First-principles data

Cu2HgSiSe2Te2 (Fmm2), (110) surface, 8.9 Å film by HISS => calculated energy band gap 0.00 eV
SbNS2Cl6 (Immm) by mBEEF => calculated energy band gap 2.09 eV
Sn2TiS2Se4 (P-3m1), -1.5% biaxial strain in the (0001) plane by HSE06+D3(BJ) => calculated energy band gap 0.56 eV
Ca4Ni4Pb (C2/m) by r²SCAN+rVV10 => calculated energy band gap 0.00 eV
Sr2V2OF10 (Cmce) by HSE06 => calculated energy band gap 0.00 eV
Nb6Ru7 (R-3m), (10-11) surface, 4.4 Å film by PBEsol => calculated energy band gap 0.00 eV
Ni3Cr(PO4)4 (Pm) by HSE06 => calculated energy band gap 0.68 eV
Na3PuO4 (Fmmm), +3.6% biaxial strain in the (001) plane by HSE06 (remark: doubtful) => calculated energy band gap 0.00 eV
CaRuO4 (I4_1/amd), -3% biaxial strain in the (001) plane, other dimensions held by HSE06 => calculated energy band gap 2.39 eV
CdSnAsP (I212121) by r²SCAN+rVV10 => calculated energy band gap 0.38 eV
KLiGa2H8 (R-3) by HSE06 => calculated energy band gap 6.14 eV
N (C222_1) by HSE06+D3 => calculated energy band gap 9.55 eV; vs experiment: N2 (Pa-3): optical gap = 8.5 eV (film, 6 K, VUV absorption)